Crystal  Symmetry  Case  Functional  Result  observed
PtRhCu6  P-6m2  -  MACE-MPA-0 (machine-learned potential)  wavenumber of the lowest-lying optical phonon at the Brillouin zone centre (negative if imaginary) 71.51 cm-1  -
tetragonal Hf₂Au  I4/mmm  -  r2SCAN  ρ 15.11 g/cm^3; formation energy ΔEcp relative to the most competing phases -70 meV atom⁻¹; cohesive energy per atom 5.84 eV/atom; DOS(EF) 0.28 per eV per atom  -
tetragonal PdIn₂  I4/mcm  -  r2SCAN+rVV10  ρ 9.23 g/cm^3; formation energy ΔEcp relative to the most competing phases 49 meV atom⁻¹; cohesive energy per atom 3.69 eV/atom; DOS(EF) 0.38 per eV per atom  -
orthorhombic LiCoN  Pmma  -  r2SCAN  volume 10.7 A^3/atom  -
rhombohedral CsMnCl₃  R3̄m  -  r2SCAN+U+rVV10  ρ 3.55 g/cm^3; formation energy ΔEcp relative to the most competing phases -21 meV atom⁻¹  density 3.49 g/cm³ (CsMnCl3 I (rhombohedral, 9-layer), X-ray density)
trigonal ZrSiC₂  P3m1  ε_biax = -3% in the (0001) plane  PBE  volume 13.0 A^3/atom  -
2H-SiC  P63mc  -2.25% biaxial strain in the (10-10) plane, other dimensions held  PBEsol  wavenumber of the lowest-lying optical phonon at the Brillouin zone centre (negative if imaginary) 248.7 cm-1  -
tetragonal Y₃C₄S  I4/mmm  -  r2SCAN  bulk modulus B 99 GPa  -
AlH3  R-3c  +1% biaxial strain in the (10-10) plane  PBEsol  unit-cell edge length c 11.86 Å; ρ 1.553 g/cm^3; mean nearest-neighbour distance 1.725 Å; d_min(Al–first shell) 1.724 Å; longest Al bond length in the first coordination shell 1.729 Å; strain perpendicular to the (101̄0) plane -0.163 %  unstrained AlH3 (α, R-3c): a = 4.449, c = 11.804 Å, density 1.477 g/cm³
orthorhombic NiGe  -  -  r2SCAN  bulk modulus B 149 GPa  -
orthorhombic Cs₂PtSn  Cmcm  without spin polarization  r2SCAN  formation energy per atom -0.25 eV/atom  -
TcPtB  P-3m1  -  PBEsol  ρ 14.24 g/cm^3; DOS(EF) 0.88 per eV per atom  -
tetragonal LiFeSe₂  I4̄2d  -  r2SCAN+rVV10  site magnetic moment (max.) 3.48 Bohr magnetons; saturation magnetisation μ_0M_s 0.00 T; FM stabilisation energy against the most favourable competing order -456 meV per magnetic atom  -
tetragonal Ca₂MoWO₈  I4̄  -  RPBE  calculated band gap 3.55 eV  -
LiFe(CO3)2  R-3  -  r2SCAN  magnetic moment per atom 0.00 μB/atom  -
ScTi6Ge  P-6m2  -  r2SCAN  site magnetic moment (max.) 0.12 Bohr magnetons; saturation magnetisation μ_0M_s 0.01 T; abs(P(EF)) 1 %  -
hexagonal ScBC  P6₃/mmc  -  r2SCAN  magnetic moment per atom 0.00 μB/atom  -
EuRu4B4  P42/n  -  PBE  magnetic moment per atom 0.66 μB/atom  -
trigonal Rh₃TiTe₆  P3̄1c  -  r2SCAN  ρ 7.78 g/cm^3; formation energy ΔEcp relative to the most competing phases 14 meV atom⁻¹; cohesive energy per atom 4.02 eV/atom; DOS(EF) 0.44 per eV per atom  -
2H-AlN  -  ε_biax = +4.5% in the (0001) plane  r2SCAN  volume 11.0 A^3/atom  unstrained AlN (P63mc): volume 10.43 Å³/atom (diffraction)
orthorhombic Ni₃As₅Te  Pmn2₁  -  r2SCAN  calculated band gap 0.00 eV  -
hexagonal Ba₆N₃Te  P6₃/m  -  r2SCAN  magnetic moment per atom 0.00 μB/atom  -
orthorhombic Cs₂TiN₂  Ibam  -  PBE  volume 26.4 A^3/atom  -
cubic TaOsSb  F4̄3m  -  r2SCAN  calculated band gap 0.79 eV  -
GaSe  -  sheet, two layers, turned 180°, Se over Ga  HSE06@PBE  calculated direct gap Eg,dir 2.312 eV  -
NaVSiO5  Cc  -  r2SCAN  ρ 3.38 g/cm^3; formation energy ΔEcp relative to the most competing phases 62 meV atom⁻¹; cohesive energy per atom 5.71 eV/atom  -
orthorhombic CsBaBr₃  Pnma  -  an estimate of Eu²⁺'s light (r2SCAN+U ΔSCF and a learned potential's force constants, scaled to measurement)  Eu²⁺ 5d-4f PL energy (est.) 2.88 eV  -
triclinic SrCaTe₂O₆  P1̄  -  DD-r2SCANH with spin-orbit coupling  calculated band gap 4.96 eV  -
ScCu2  I4/mmm  -  PBE  DOS within ~0.2 eV of EF 0.387 states/eV per atom; average Fermi velocity 5.026 10⁵ m/s  -
cubic AuGaSn  P2₁3  -  r2SCAN+rVV10  magnetic moment per atom 0.00 μB/atom  -
orthorhombic TlMnCl₃  Pnma  -  r2SCAN+U  formation energy per atom -1.48 eV/atom  -
GaRhI6  F222  -  r2SCAN+D4  ρ 5.62 g/cm^3; formation energy ΔEcp relative to the most competing phases 48 meV atom⁻¹  -